Measured properties

## RbCaH3 (Pm-3m, 5 atoms per cell, experimental value quoted from Sato et al.)
Lab-measured results
unit cell volume: 94.01 Å³

## TaAgP4O13 (P212121, Z = 4, diffraction)
Lab-measured results
unit cell volume: 1015 Å³

## NaSbO3 (E2_2 (ilmenite type), R-3, hexagonal axes, Z = 6)
Lab-measured results
unit cell volume: 393.2 Å³

## CeVGe3 (P63/mmc, Z = 2, powder X-ray diffraction)
Lab-measured results
unit cell volume: 189.6 Å³